- Ca2PdO3 (calcium palladium oxide) in Immm, no. 71, in the Sr2PdO3 lattice: DFT-LDA (remark: doubtful) electronic density of states near the Fermi level (within about 0.2 eV) 0.126 states/eV per atom
- C49 TiSi2: DFT (PBEsol) electronic density of states near the Fermi level (within about 0.2 eV) 0.263 states/eV per atom, arithmetic mean of the Voigt and Reuss shear moduli 116.6 GPa, Young's modulus (Voigt–Reuss–Hill average) 274.2 GPa, energy per atom referenced to the Fddd structure -2.44 meV atom⁻¹, νH 0.176, longitudinal wave velocity of the polycrystalline aggregate 8.463 km/s; vs experimental value: TiSi2 (C49, Cmcm): Young's modulus = 142 GPa (film, wafer curvature); TiSi2 (Cmcm): Poisson's ratio = 0.27 (film, substrate curvature and X-ray diffraction); TiSi2 (Fddd): shear modulus = 116.9 GPa (single crystal, Hill average of Nakamura's measured elastic constants), longitudinal speed of sound = 8.629 km/s (single crystal, Hill average of Nakamura's measured single-crystal elastic constants)
- Mo in Im-3m, no. 229, under 7.5 GPa pressure: DFT-LDA electronic density of states near the Fermi level (within about 0.2 eV) 0.623 states/eV per atom, average Fermi velocity 8.267 10⁵ m/s, free-carrier plasma energy averaged over all directions 9.358 eV, ρ × λ (directional average) 5.444 10⁻¹⁶ Ω m²; vs experimental value: Mo (Im-3m): product of resistivity and mean free path = 7.7 10⁻¹⁶ Ω m² (film, 295 K, by Fuchs' model, Fuchs-Sondheimer fit of resistivity against thickness); Mo (Im-3m) at ambient pressure: plasma energy = 7.46 eV (by Drude fit to optical constants)
- intermetallic CoAgAl3 in P3m1, no. 156, in the CoCuAl3 lattice: DFT (PBE) electronic density of states near the Fermi level (within about 0.2 eV) 0.253 states/eV per atom
- MgCNi3 in Pm-3m, -2% biaxial strain in the (001) plane: DFT-LDA electronic density of states near the Fermi level (within about 0.2 eV) 0.824 states/eV per atom, strain energy Es 11.76 meV atom⁻¹, mean in-plane stress σ∥ (positive = tensile) -9.307 GPa
- intermetallic MoCu2Al in F-43m, no. 216, in the NiCu2Al lattice: DFT (r2SCAN) electronic density of states near the Fermi level (within about 0.2 eV) 0.859 states/eV per atom, average Fermi velocity 2.494 10⁵ m/s
- WC-type ZrTe: DFT (PBE) (remark: doubtful) electronic density of states near the Fermi level (within about 0.2 eV) 0.163 states/eV per atom
- intermetallic La2CuAl in P4/mmm, no. 123: DFT (PBEsol) electronic density of states near the Fermi level (within about 0.2 eV) 0.879 states/eV per atom, average Fermi velocity 3.201 10⁵ m/s
- face-centered cubic Ag, shear strain of +1.5% between the [001] and [110] directions: DFT (PBE) (remark: doubtful) electronic density of states near the Fermi level (within about 0.2 eV) 0.275 states/eV per atom, strain energy Es 0.138 meV atom⁻¹
- LuCu2Si2 (lutetium copper silicide) in I4/mmm, no. 139, in the CaCu2Si2 lattice: DFT (PBEsol) electronic density of states near the Fermi level (within about 0.2 eV) 0.245 states/eV per atom
- intermetallic LaGa2 in P6/mmm, no. 191, in the YGa2 lattice: optB88-vdW electronic density of states near the Fermi level (within about 0.2 eV) 0.632 states/eV per atom, average Fermi velocity 4.213 10⁵ m/s
- Ga2SbBi(11-20) slab in R3m, no. 160, thickness t = 6.7 Å: DFT (PBE) (remark: doubtful) electronic density of states near the Fermi level (within about 0.2 eV) 0.090 states/eV per atom
- ZrRuNiSi2 (zirconium ruthenium nickel silicide) in I-4m2, no. 119: DFT (r2SCAN) electronic density of states near the Fermi level (within about 0.2 eV) 0.442 states/eV per atom
- fcc Tc: DFT (PBE) electronic density of states near the Fermi level (within about 0.2 eV) 1.086 states/eV per atom, average Fermi velocity 6.951 10⁵ m/s, free-carrier plasma energy averaged over all directions 10.65 eV, ρ × λ (directional average) 3.422 10⁻¹⁶ Ω m²
- AuAg2Cd in P-3m1, on the lattice of AuAg2In: DFT (PBEsol) electronic density of states near the Fermi level (within about 0.2 eV) 0.304 states/eV per atom, average Fermi velocity 10.36 10⁵ m/s, free-carrier plasma energy averaged over all directions 7.613 eV, in-plane Drude plasma frequency 7.506 eV, unscreened plasma frequency along c 7.821 eV, ρ × λ (directional average) 10.68 10⁻¹⁶ Ω m²
- hcp La in P63/mmc, no. 194, -2.25% (10-10) biaxial strain, out-of-plane dimension fixed: DFT (PBEsol) electronic density of states near the Fermi level (within about 0.2 eV) 1.710 states/eV per atom, free-carrier plasma energy averaged over all directions 5.580 eV, ρ × λ (directional average) 7.793 10⁻¹⁶ Ω m², strain energy Es 8.031 meV atom⁻¹, mean in-plane stress σ∥ (positive = tensile) -1.643 GPa
- ZrC2 (zirconium carbide) in P6/mmm, no. 191: DFT-LDA electronic density of states near the Fermi level (within about 0.2 eV) 0.277 states/eV per atom, average Fermi velocity 8.935 10⁵ m/s
- In(10-10) slab in P63/mmc, no. 194, thickness t = 14.5 Å: DFT (PBEsol) electronic density of states near the Fermi level (within about 0.2 eV) 0.471 states/eV per atom
- Zr2TaC2N in P-3m1, no. 164: DFT (r2SCAN) electronic density of states near the Fermi level (within about 0.2 eV) 0.260 states/eV per atom, arithmetic mean of the Voigt and Reuss shear moduli 189.7 GPa, Young's modulus (Voigt–Reuss–Hill average) 462.4 GPa, single-crystal elastic constant C11 514.2 GPa, single-crystal elastic constant C12 132.8 GPa, single-crystal elastic constant C13 168.9 GPa
- MnP-type NiSi in Pnma, no. 62: DFT (PBEsol) electronic density of states near the Fermi level (within about 0.2 eV) 0.258 states/eV per atom
- intermetallic Ru2PtNi2Al5(110) slab in P4/mmm, no. 123, thickness t = 6.4 Å: DFT (PBEsol) electronic density of states near the Fermi level (within about 0.2 eV) 0.515 states/eV per atom
- WTaSe4 (tungsten tantalum selenide) in P-6m2, no. 187: rev-vdW-DF2 electronic density of states near the Fermi level (within about 0.2 eV) 0.436 states/eV per atom
- SnN3 (tin nitride) in R-3m, no. 166: DFT (PBEsol) (remark: doubtful) electronic density of states near the Fermi level (within about 0.2 eV) 0.102 states/eV per atom
- TiTaCN in P4/mmm, no. 123, in the HfTaCN lattice: DFT (PBEsol) electronic density of states near the Fermi level (within about 0.2 eV) 0.403 states/eV per atom, average Fermi velocity 7.053 10⁵ m/s